Computed values

Formula & Symmetry & System & Method & T$_{C}$ (linear response) [K] & observed \\
\hline
cobalt manganese germanide (Co$_{2}$MnGe) & No. 225 & transition: Curie & r2SCAN linear response, Monte Carlo & 1087 & Curie temperature = 905 K \\